* NiAu2 [C2/m]: PBEsol electronic DOS in a window of about ±0.2 eV centered on the Fermi energy 0.828 states/eV per atom, spin polarisation of the electronic states near the Fermi level -39.28 %, isotropic shear modulus μ (Hill approximation) 40.68 GPa, Young's modulus E in the Hill approximation 113.7 GPa, maximum spin magnetic moment on a single atom 0.298 μB, isotropic Poisson ratio (VRH) 0.398
* Y7SiSe5 [Cmcm, #63]: HSE06 calculated bandgap 0.00 eV
* LaMgB3O7 [Cmme], at 600 K: r²SCAN κph ∥ a 5.9 W/(m K), b-axis lattice thermal conductivity 6.4 W/(m K), lattice thermal conductivity along the c axis 4.2 W/(m K)
* phenacite-type zinc germanate, absolute temperature 600 K: r²SCAN 50% quantile of the κL-weighted phonon frequency distribution for a 100 nm grain size 53 1/cm, 90% quantile of the κL-weighted phonon frequency distribution for a 100 nm grain size 132 1/cm
* CdIn2GeN4 [Pmn21]: r2SCAN+rVV10 crystallographic density Dx 6.86 g/cm3, decomposition energy (negative if stable) -3 meV atom⁻¹, cohesive energy (E_coh) 3.88 eV per atom
* K2Mn(CO3)2 [R-3m]: HSE06 magnitude of the largest Mn magnetic moment within atomic spheres 4.31 μB
* LiCu3MnSe4 [P-43m, #215]: r²SCAN calculated bandgap 0.00 eV
* Ti5Al3 [Cmmm, #65]: PBEsol lowest optical phonon frequency at Γ (imaginary shown as negative) 96.91 1/cm
* Sc6Zn2In [Immm]: r²SCAN ε″ (interband, 3 eV) 9.1, ε″ (interband, 5 eV) 6.7
* MgHg2Te3 [Cc, #9], temperature: 300, mass of: Hg, mass: 112.4: Boltzmann equation in r2SCAN+rVV10, with Hg's mass set to 112.4 directionally averaged κL at 300 K from the r2SCAN phonon BTE with one element's mass altered 0.63 W/(m K), maximum directional κL at 300 K from the r2SCAN phonon Boltzmann transport equation with one element's mass modified 0.67 W/(m K), lattice thermal conductivity along the least conductive direction at 300 K (BTE, r2SCAN, one element's atomic mass modified) 0.61 W/(m K), κL,max/κL,min at 300 K (r²SCAN, BTE, mass of one element modified) 1.10, direction-averaged κL at 300 K without isotope scattering (r2SCAN phonon BTE, modified atomic mass for one element) 0.63 W/(m K), average phonon linewidth-to-frequency ratio at 300 K from the r2SCAN Boltzmann transport equation with the mass of one element modified 6.58 %
* zinc-blende boron nitride, N vacancy neighboring Si at the B position (VN–SiB): HSE06 (-/2-) CTL above the VBM 4.57 eV, (-/2-) CTL below the CBM 1.23 eV
* CaMg12 [I4/mmm]: r²SCAN Ca-3d N(EF) per eV per Ca atom 0.69
* Sr2AgAu3Sn4 [P-4m2, #115]: r²SCAN volume per atom 25.2 Å³/atom
* Mo2CuGa2Al3 [P-4m2, #115]: r²SCAN volume per atom 14.4 Å³/atom
* Cr8Ni [I4/mmm, #139]: HSE06 (remark: doubtful: it includes the strain energy of another functional's geometry) formation enthalpy 1.07 eV per atom
* SrAu2Sb2 [P2_1/m, #11], 121Sb Mössbauer spectrum: r2SCAN+rVV10 average isomer shift relative to InSb -0.84 mm/s
* Y2InSi2 [P4/mbm]: r²SCAN Vzz at the Y nucleus 5.28 ×10²¹ V/m², ηQ(Y) 0.56, Vzz at the In nucleus -7.61 ×10²¹ V/m², ηQ(In) 0.00, abs(CQ) for In 142 MHz, In NQR frequency ν_NQR (highest line) 23.7 MHz
* SrInAlTe4 [P4/nbm, #125]: r2SCAN+rVV10 E(VB) − E(VB−1) 0.03 eV
* Ba2Ti11O24 [P1, #1]: r2SCAN shifted to the HSE06 gap energy at which direct absorption first reaches 1 per micrometre 4.41 eV, calculated offset of the absorption onset above the band gap 0.05 eV, energy at which direct absorption first reaches 10 per micrometre 4.69 eV, 589 nm absorption coefficient due to k-conserving transitions 0.00 per μm, ideal solar cell efficiency for a 0.5 μm thick absorber with direct absorption only 0.0 %
* HfTaS2Se2 [Cm, #8], nanosheet, thickness 1 layer: OFR2 (remark: doubtful) work function φ 4.85 eV
* Tl3Pr2TbS6 [C2/m, #12]: r2SCAN+rVV10 occupied S 3p band center relative to the valence band maximum -2.43 eV
* manganese aluminum [P4_2/mmc, #131]: r²SCAN calculated bandgap 0.00 eV
* ZrSbSe [Immm, #71]: r²SCAN per-atom electron population of the occupied Zr(4d) states 2.9, zirconium 4d band centre (filled states only, Fermi level at zero) -2.69 eV, per-atom electron population of the occupied Sb(5s) states 1.6, antimony 5s band centre (filled states only, Fermi level at zero) -9.52 eV, per-atom electron population of the occupied Sb(5p) states 3.4, antimony 5p band centre (filled states only, Fermi level at zero) -2.98 eV
* MnAu2(CN)8·8H2O [P-1, #2]: r2SCAN+rVV10 per-atom electron population of the occupied Mn(3d) states 5.2, occupied Mn 3d band center relative to the valence band maximum -1.63 eV, per-atom electron population of the occupied Au(5d) states 9.0, occupied Au 5d band center relative to the valence band maximum -7.00 eV, per-atom electron population of the occupied C(2p) states 2.6, occupied C 2p band center relative to the valence band maximum -5.38 eV
* Eu3GaP3 [Cmce]: r2SCAN+rVV10 formation enthalpy -1.24 eV per atom
* CaFeAl3 [Pm-3m, #221]: r2SCAN with spin–orbit coupling local orbital moment on Fe for spin quantisation along the a axis 0.011 μB
* H-type lanthanum disilicate, interstitial H (H(i)), growth conditions most conducive to defect formation: r2SCAN with HSE06 band edges E_f(q = +1, EF = E_VBM) -2.49 eV, E_f(q = -1, EF = E_VBM) 5.92 eV
* BaMg5Sn2 [Immm, #71]: r²SCAN intrinsic resistivity at 300 K 70.8 uOhm cm
* Y2Mo0.75Ti1.25O7 [I41/a], random alloy: r2SCAN+U formation enthalpy -3.40 eV per atom
* NiSi3P4 [I-42m, #121], absolute temperature 300 K: r²SCAN κL 46 W/(m K), lattice thermal conductivity without isotope scattering 48 W/(m K), polycrystalline lattice thermal conductivity (100 nm grain size) 16 W/(m K), thermal diffusivity α (lattice only) 24 mm²/s, CV per unit volume 1.93 MJ/(m³ K), heat-capacity-weighted mean anharmonic linewidth relative to frequency (%) 0.40 [lab value: thermal conductivity = 10 W/(m K) (polycrystal, 300 K, PPMS thermal transport option)]
* Sr2Mg(BO3)2 [C2/m, #12], electron transport: r2SCAN with spin–orbit coupling Seebeck coefficient (1e+18 cm⁻³ doping, 600 K) -545 μV/K, Seebeck coefficient (1e+19 cm⁻³ doping, 600 K) -348 μV/K, Seebeck coefficient (1e+20 cm⁻³ doping, 600 K) -169 μV/K, Seebeck coefficient (1e+21 cm⁻³ doping, 600 K) -69 μV/K
* ScPtCo2 [P4/mmm, #123]: MN12-SX magnetic moment 0.61 μB per atom